DFT results

PBEsol run on L12 Ir3Nb finished: lowest optical phonon at the zone centre (negative if imaginary) = 140.0 cm⁻¹, mean linear thermal expansion coefficient at 300 K = 5.949 10⁻⁶/K, mean Grüneisen parameter at 300 K = 2.289, heat capacity at constant pressure at 300 K = 97.08 J/(mol K), entropy at 298.15 K = 131.84 J/(mol K)
PBEsol run on anatase-type SnO2 (space group I41/amd) finished: lowest optical phonon at the zone centre (negative if imaginary) = 145.9 cm⁻¹, mean linear thermal expansion coefficient at 300 K = 3.017 10⁻⁶/K, thermal expansion coefficient across the c axis at 300 K = 0.579 10⁻⁶/K, thermal expansion coefficient along the c axis at 300 K = 7.893 10⁻⁶/K, mean Grüneisen parameter at 300 K = 0.600, heat capacity at constant pressure at 300 K = 56.85 J/(mol K); vs experiment: SnO2 (P42/mnm): linear thermal expansion coefficient 4 10⁻⁶/K (in the basal plane, 295 K), linear thermal expansion coefficient 3.7 10⁻⁶/K (along c, 295 K), Grüneisen parameter 0.88, heat capacity 52.59 J/(mol K) (298.15 K, evaluated compilation); SnO2 (phase not stated): linear thermal expansion coefficient 4 10⁻⁶/K (approximate, below 300 C)
PBEsol run on MgNiAs (space group F-43m) finished: lowest optical phonon at the zone centre (negative if imaginary) = 175.0 cm⁻¹, mean linear thermal expansion coefficient at 300 K = 15.43 10⁻⁶/K, mean Grüneisen parameter at 300 K = 1.910, heat capacity at constant pressure at 300 K = 72.03 J/(mol K), entropy at 298.15 K = 91.65 J/(mol K)
PBEsol run on NaYS2 (sodium yttrium sulfide) (space group #166) finished: lowest optical phonon at the zone centre (negative if imaginary) = 128.2 cm⁻¹, mean linear thermal expansion coefficient at 300 K = 16.95 10⁻⁶/K, thermal expansion coefficient across the c axis at 300 K = 12.38 10⁻⁶/K, thermal expansion coefficient along the c axis at 300 K = 26.08 10⁻⁶/K, mean Grüneisen parameter at 300 K = 1.385, heat capacity at constant pressure at 300 K = 94.72 J/(mol K)
PET-OMAD-S (machine-learned potential) run on intermetallic Ru2MoNi (space group #187) finished: lowest optical phonon at the zone centre (negative if imaginary) = 103.5 cm⁻¹, mean linear thermal expansion coefficient at 300 K = 7.926 10⁻⁶/K, thermal expansion coefficient across the c axis at 300 K = 7.900 10⁻⁶/K, thermal expansion coefficient along the c axis at 300 K = 7.980 10⁻⁶/K, mean Grüneisen parameter at 300 K = 2.210, heat capacity at constant pressure at 300 K = 95.20 J/(mol K)
PBEsol run on hexagonal Na3Sb finished: lowest optical phonon at the zone centre (negative if imaginary) = 45.07 cm⁻¹, mean linear thermal expansion coefficient at 300 K = 26.69 10⁻⁶/K, thermal expansion coefficient across the c axis at 300 K = 31.34 10⁻⁶/K, thermal expansion coefficient along the c axis at 300 K = 17.39 10⁻⁶/K, mean Grüneisen parameter at 300 K = 1.175, heat capacity at constant pressure at 300 K = 99.44 J/(mol K)
PBEsol run on Ga2NP (space group #160) finished: lowest optical phonon at the zone centre (negative if imaginary) = 95.31 cm⁻¹, mean linear thermal expansion coefficient at 300 K = 6.343 10⁻⁶/K, thermal expansion coefficient across the c axis at 300 K = 7.558 10⁻⁶/K, thermal expansion coefficient along the c axis at 300 K = 3.912 10⁻⁶/K, mean Grüneisen parameter at 300 K = 0.956, heat capacity at constant pressure at 300 K = 83.08 J/(mol K)
PET-OMAD-S (machine-learned potential) run on AuCd-type IrMo finished: lowest optical phonon at the zone centre (negative if imaginary) = 112.7 cm⁻¹, mean linear thermal expansion coefficient at 300 K = 6.255 10⁻⁶/K, mean Grüneisen parameter at 300 K = 2.128, heat capacity at constant pressure at 300 K = 47.76 J/(mol K), entropy at 298.15 K = 64.34 J/(mol K)
PET-OMAD-S (machine-learned potential) run on wurtzite ZnSe finished: lowest optical phonon at the zone centre (negative if imaginary) = 54.04 cm⁻¹, mean linear thermal expansion coefficient at 300 K = 8.952 10⁻⁶/K, thermal expansion coefficient across the c axis at 300 K = 9.042 10⁻⁶/K, thermal expansion coefficient along the c axis at 300 K = 8.772 10⁻⁶/K, mean Grüneisen parameter at 300 K = 0.973, heat capacity at constant pressure at 300 K = 47.70 J/(mol K); vs experiment: ZnSe (F-43m): linear thermal expansion coefficient 7 10⁻⁶/K (298 K, approximate value), linear thermal expansion coefficient 7.57 10⁻⁶/K (CVD), linear thermal expansion coefficient 7 10⁻⁶/K (300 K), heat capacity 49 J/(mol K) (polycrystal, CVD); ZnSe (zincblende, F-43m): Grüneisen parameter 0 (low-temperature limit, from thermal expansion)
PET-OMAD-S (machine-learned potential) run on intermetallic AgLi (space group #141) finished: lowest optical phonon at the zone centre (negative if imaginary) = 114.4 cm⁻¹, mean linear thermal expansion coefficient at 300 K = 45.23 10⁻⁶/K, mean Grüneisen parameter at 300 K = 2.827, heat capacity at constant pressure at 300 K = 50.48 J/(mol K), entropy at 298.15 K = 64.22 J/(mol K)
PBEsol run on BGaAs2 (space group P-4m2) finished: lowest optical phonon at the zone centre (negative if imaginary) = 107.8 cm⁻¹, mean linear thermal expansion coefficient at 300 K = 5.595 10⁻⁶/K, thermal expansion coefficient across the c axis at 300 K = 5.260 10⁻⁶/K, thermal expansion coefficient along the c axis at 300 K = 6.264 10⁻⁶/K, mean Grüneisen parameter at 300 K = 0.824, heat capacity at constant pressure at 300 K = 84.32 J/(mol K)
PBEsol run on WC-type TaC finished: lowest optical phonon at the zone centre (negative if imaginary) = 503.6 cm⁻¹, mean linear thermal expansion coefficient at 300 K = 6.422 10⁻⁶/K, thermal expansion coefficient across the c axis at 300 K = 6.128 10⁻⁶/K, thermal expansion coefficient along the c axis at 300 K = 7.010 10⁻⁶/K, mean Grüneisen parameter at 300 K = 2.011, heat capacity at constant pressure at 300 K = 40.76 J/(mol K); vs experiment: TaC (B1 (NaCl), Fm-3m): linear thermal expansion coefficient 6.3 10⁻⁶/K (MC_x); TaC (Fm-3m): linear thermal expansion coefficient 6.5 10⁻⁶/K (ceramic, 298 to 1273 K), heat capacity 36.8 J/(mol K) (298.15 K)
PET-OMAD-S (machine-learned potential) run on delta′-Al3Li (space group #221) finished: lowest optical phonon at the zone centre (negative if imaginary) = 216.7 cm⁻¹, mean linear thermal expansion coefficient at 300 K = 15.14 10⁻⁶/K, mean Grüneisen parameter at 300 K = 1.174, heat capacity at constant pressure at 300 K = 90.32 J/(mol K), entropy at 298.15 K = 97.44 J/(mol K)
PBEsol run on NaTiS2 (sodium titanium sulfide) (space group #166) finished: lowest optical phonon at the zone centre (negative if imaginary) = 151.8 cm⁻¹, mean linear thermal expansion coefficient at 300 K = 16.71 10⁻⁶/K, thermal expansion coefficient across the c axis at 300 K = 17.62 10⁻⁶/K, thermal expansion coefficient along the c axis at 300 K = 14.88 10⁻⁶/K, mean Grüneisen parameter at 300 K = 1.544, heat capacity at constant pressure at 300 K = 94.28 J/(mol K)
PBEsol run on powellite (MoCaO4) finished: lowest optical phonon at the zone centre (negative if imaginary) = 103.0 cm⁻¹, mean linear thermal expansion coefficient at 300 K = 12.49 10⁻⁶/K, mean Grüneisen parameter at 300 K = 1.246, heat capacity at constant pressure at 300 K = 115.14 J/(mol K), entropy at 298.15 K = 123.12 J/(mol K); vs experiment: linear thermal expansion coefficient 15.9 10⁻⁶/K (scheelite, polycrystal, 298 to 1123 K, dilatometry), Grüneisen parameter 0.884 (293 K, Hill average from single-crystal elastic constants), heat capacity 114.3 J/(mol K) (298.15 K, low-temperature calorimetry), standard entropy 122.6 J/(mol K) (298.15 K, evaluated compilation)
PBEsol run on A15 GaMo3 finished: lowest optical phonon at the zone centre (negative if imaginary) = 143.2 cm⁻¹, mean linear thermal expansion coefficient at 300 K = 6.259 10⁻⁶/K, mean Grüneisen parameter at 300 K = 1.795, heat capacity at constant pressure at 300 K = 94.24 J/(mol K), entropy at 298.15 K = 112.48 J/(mol K)
PET-OMAD-S (machine-learned potential) run on IrO2 (space group P42/mnm), at 6 GPa finished: lowest optical phonon at the zone centre (negative if imaginary) = 144.7 cm⁻¹, mean linear thermal expansion coefficient at 300 K = 1.853 10⁻⁶/K, mean Grüneisen parameter at 300 K = 0.624, heat capacity at constant pressure at 300 K = 50.97 J/(mol K), entropy at 298.15 K = 48.81 J/(mol K); vs experiment: IrO2 (P42/mnm) at ambient pressure: linear thermal expansion coefficient 3.8 10⁻⁶/K (in the basal plane, 300 K), heat capacity 57.3 J/(mol K) (298 K); IrO2 (tetragonal, P42/mnm) at ambient pressure: standard entropy 51 J/(mol K) (298 K)
PBEsol run on strontiofluorite (SrF2) finished: lowest optical phonon at the zone centre (negative if imaginary) = 213.0 cm⁻¹, entropy at 298.15 K = 82.59 J/(mol K); vs experiment: standard entropy 82.1 J/(mol K) (298 K)
PET-OMAD-S (machine-learned potential) run on fluorite-type SrCl2 (space group Fm-3m) finished: lowest optical phonon at the zone centre (negative if imaginary) = 138.8 cm⁻¹, mean linear thermal expansion coefficient at 300 K = 23.85 10⁻⁶/K, mean Grüneisen parameter at 300 K = 1.820, heat capacity at constant pressure at 300 K = 74.94 J/(mol K), entropy at 298.15 K = 115.68 J/(mol K); vs experiment: linear thermal expansion coefficient 21 10⁻⁶/K (298 K), heat capacity 18.07 cal/(mol K) (α, 298 K), standard entropy 28 cal/(mol K) (298 K)
PET-OMAD-S (machine-learned potential) run on YRu2Ge2 (yttrium ruthenium germanide) (space group #139) finished: lowest optical phonon at the zone centre (negative if imaginary) = 108.0 cm⁻¹, mean linear thermal expansion coefficient at 300 K = 8.731 10⁻⁶/K, mean Grüneisen parameter at 300 K = 1.592, heat capacity at constant pressure at 300 K = 117.75 J/(mol K), entropy at 298.15 K = 162.55 J/(mol K)
PET-OMAD-S (machine-learned potential) run on Ta2Si (tantalum silicide) (space group #140) finished: lowest optical phonon at the zone centre (negative if imaginary) = 97.11 cm⁻¹, mean linear thermal expansion coefficient at 300 K = 7.870 10⁻⁶/K, mean Grüneisen parameter at 300 K = 1.901, heat capacity at constant pressure at 300 K = 68.85 J/(mol K), entropy at 298.15 K = 94.41 J/(mol K); vs experiment: standard entropy 105.5 J/(mol K) (298 K)
PET-OMAD-S (machine-learned potential) run on ordered Sc0.5In0.5N (space group #156) finished: lowest optical phonon at the zone centre (negative if imaginary) = 115.3 cm⁻¹, mean linear thermal expansion coefficient at 300 K = 2.873 10⁻⁶/K, mean Grüneisen parameter at 300 K = 0.554, heat capacity at constant pressure at 300 K = 38.40 J/(mol K), entropy at 298.15 K = 40.46 J/(mol K)
PBEsol run on NiAs-type NiTe (space group #194) finished: lowest optical phonon at the zone centre (negative if imaginary) = 100.8 cm⁻¹, mean linear thermal expansion coefficient at 300 K = 13.96 10⁻⁶/K, thermal expansion coefficient across the c axis at 300 K = 12.81 10⁻⁶/K, thermal expansion coefficient along the c axis at 300 K = 16.26 10⁻⁶/K, mean Grüneisen parameter at 300 K = 2.166, heat capacity at constant pressure at 300 K = 50.36 J/(mol K); vs experiment: linear thermal expansion coefficient 15 10⁻⁶/K (300 K), heat capacity 12.5 cal/(mol K) (298 K)
PET-OMAD-S (machine-learned potential) run on pyrite-type PdSb2 finished: lowest optical phonon at the zone centre (negative if imaginary) = 65.91 cm⁻¹, mean linear thermal expansion coefficient at 300 K = 10.50 10⁻⁶/K, mean Grüneisen parameter at 300 K = 1.688, heat capacity at constant pressure at 300 K = 73.20 J/(mol K), entropy at 298.15 K = 115.17 J/(mol K)